Simulation summary

Within r2SCAN+rVV10, AsLa6S3Se2 [C2/m] is found to have a compression modulus of 80 GPa. Within MS0, CaNi5Al7 [Imm2] is found to have an electronic DOS in a window of about ±0.4 eV centered on the Fermi energy of 0.435 states/eV per atom. Within r2SCAN+rVV10, a ZrRu(110)/Fe(110) junction is found to have a work of separation of 4.36 J m⁻², a shortest film–substrate distance of 2.56 Å and a contact potential difference Φ(ZrRu) − Φ(Fe) of -0.76 eV. Within HSE06, α-BiB3O6 [C2] is found to have a calculated bandgap of 5.3 eV. Experiment gives it a band gap of 4.55 eV (single crystal).